At the HSE06+D3(BJ) level, AsF3 in Pna21 shows a calculated minimum vertical band gap of 6.874 eV.

According to HSE06+D3, a nanosheet of 12H-CdI2 in P-3m1 (thickness of 3 layers) has a calculated minimum vertical band gap of 3.506 eV. Experimentally, CdI2 (P63mc) has a smallest direct gap of 3.8 eV (at an unstated temperature, by optical reflectivity, on a single crystal).

At the PBEsol+D3 level, Al2PAs in P-4m2 shows a calculated minimum vertical band gap of 1.294 eV.

According to BLYP, Ba4CdTe5 in I4/mmm has a calculated minimum vertical band gap of 0.904 eV.